Simulation summary

At the r²SCAN with HSE06 band edges level, Zr3Pt on amorphous ZrO2 (remark: a learned potential made the glass; doubtful) shows a p-SBH of 4.245 eV. According to DD-r²SCANH with spin-orbit coupling, K4ZrO4 (space group P-1, No. 2) has a computed E_gap of 6.46 eV. According to r²SCAN+D4, CsCl-type CsI (space group Pm-3m) (remark: without LO-TO splitting) has a highest optical phonon frequency at Γ of 60 cm⁻¹. In experiments on it, the highest zone-centre phonon is 63.71 cm⁻¹ (measured phonon dispersion). According to r2SCAN, ZnBe3Te4 (space group P-43m, No. 215) has an rms atomic displacement of zinc per Cartesian direction at 298 K of 0.102 Å, an rms atomic displacement of beryllium per Cartesian direction at 298 K of 0.104 Å and an rms atomic displacement of tellurium per Cartesian direction at 298 K of 0.086 Å.